Computed values

In the lab, unstrained Si (diamond cubic, Fd-3m) shows a highest zone-centre phonon of 520 cm⁻¹ (single crystal, micro-Raman). At the hybrid DFT (HSE06) level, open-framework Si (Si24) (+3.38% shear strain between [010] and [001]) (remark: without LO-TO splitting) shows a highest phonon wavenumber at q = 0 (without LO–TO splitting) of 544 cm-1.
According to LC-ωPBE, cubic LiZnP (F-43m) (on the r2SCAN structure) has a theoretical smallest direct gap of 7.12 eV.